Entropy at 300 K, by material and method

fluorite-type SrCl2 (Fm-3m)
- calculated, DFT (LDA): 109.3 J/(K mol SrCl2)
- calculated, DFT-PBEsol: 114.1 J/(K mol SrCl2)
- calculated, DFT (r2SCAN): 113.6 J/(K mol SrCl2)
- lab: 28 cal/(mol K) (standard entropy, 298 K)
- lab: 117 J/(mol K) (standard entropy, 298 K)

CdI2-type PdTe2
- calculated, DFT-PBEsol: 124.9 J/(K mol PdTe2)
- calculated, PET-OMAD-S (machine-learned potential): 125.4 J/(K mol PdTe2)
- lab: 30.25 cal/(mol K) (standard entropy, 298 K)
- lab: 126.6 J/(mol K) (standard entropy, merenskyite, 298.15 K)

xenotime YPO4 (I41/amd)
- calculated, DFT-PBEsol: 93.6 J/(K mol YPO4)
- calculated, DFT (r2SCAN): 90.84 J/(K mol YPO4)
- calculated, PET-OMAD-S (machine-learned potential): 94.68 J/(K mol YPO4)
- lab: 93.84 J/(mol K) (standard entropy, 298.15 K, experimental value quoted from Gavrichev et al. 2010)

hexagonal TaB2
- calculated, PET-OMAD-S (machine-learned potential): 48.66 J/(K mol TaB2)
- calculated, DFT-PBEsol: 47.58 J/(K mol TaB2)
- lab: 44.4 J/(mol K) (standard entropy, 298 K)

tetragonal BaO2
- calculated, PET-OMAD-S (machine-learned potential): 90.66 J/(K mol BaO2)
- calculated, DFT-PBEsol: 91.5 J/(K mol BaO2)
- lab: 22.25 cal/(mol K) (standard entropy, 298 K)
- lab: 22.62 cal/(mol K) (standard entropy, 298 K)

M'-YTaO4
- calculated, DFT-PBEsol: 114.1 J/(K mol YTaO4)
- calculated, PET-OMAD-S (machine-learned potential): 115.7 J/(K mol YTaO4)
- lab: 115.6 J/(mol K) (standard entropy, M' monoclinic, powder, 298 K, cryogenic heat capacity measurements)

Te (P3121)
- calculated, PET-OMAD-S (machine-learned potential): 48.03 J/(K mol Te)
- calculated, DFT (r2SCAN): 50.63 J/(K mol Te)
- calculated, DFT-PBEsol: 48.8 J/(K mol Te)
- lab: 49.221 J/(mol K) (standard entropy, 298 K)
- lab: 11.88 cal/(mol K) (standard entropy, hexagonal (trigonal symmetry), 298 K)
- lab: 49.7 J/(mol K) (standard entropy, 298.15 K, evaluated compilation)
- lab: 11.9 cal/(mol K) (standard entropy, 298 K)

Mo (Im-3m)
- calculated, DFT (r2SCAN): 28.55 J/(K mol Mo)
- calculated, DFT-PBE: 29.54 J/(K mol Mo)
- calculated, DFT (LDA): 28.59 J/(K mol Mo)
- lab: 29 J/(mol K) (standard entropy, cubic, 298 K)
- lab: 28.7 J/(mol K) (standard entropy, 298 K)